At the PBEsol level, rock-salt scandium(III) nitride shows an incompressibility of 214 GPa. When it is measured, the bulk modulus is 221 GPa (powder, synchrotron XRD in a diamond anvil cell to 53.9 GPa).

At the r²SCAN level, V2ReO6 (No. 162) shows an incompressibility of 270 GPa.

At the PET-OMAD-S (machine-learned potential) level, MgHg2S3 (No. 119) shows an incompressibility of 57 GPa.

At the r²SCAN level, LaCoOsB2 (No. 119) shows an incompressibility of 135 GPa.

According to PET-OMat-S (machine-learned potential), WMoIrAg (Pmm2) has an incompressibility of 243 GPa.

At the PBE level, Nd2FeOs3B4 (No. 5) (no spin) shows an incompressibility of 184 GPa.

According to r²SCAN, Pa2CuSn6 (No. 225) has an incompressibility of 69 GPa.

At the r²SCAN level, YNiIr (Imma) shows an incompressibility of 171 GPa.

At the PBEsol level, antifluorite dipotassium selenide shows an incompressibility of 18 GPa.

According to r²SCAN, KSi2As2 (No. 12) has an incompressibility of 43 GPa.

According to PBEsol, B1 rubidium chloride (at 1 GPa) has an incompressibility of 22 GPa. In the lab, RbCl (rock salt, Fm-3m) at ambient pressure shows a bulk modulus of 16.21 GPa (single crystal, 295 K, adiabatic, ultrasonic pulse).

According to r²SCAN, Yb2AsI (P63/mmc) has an incompressibility of 36 GPa.